Tables give the first ionization potential of Sb as 8.61 eV. The first ionization potential of the I atom is 10.45 eV. The measured first ionization potential of Ga is 6.00 eV. The measured first ionization potential of Yb is 6.25 eV. Tables give the first ionization potential of U as 6.19 eV. For He, the first ionization potential is 24.59 eV.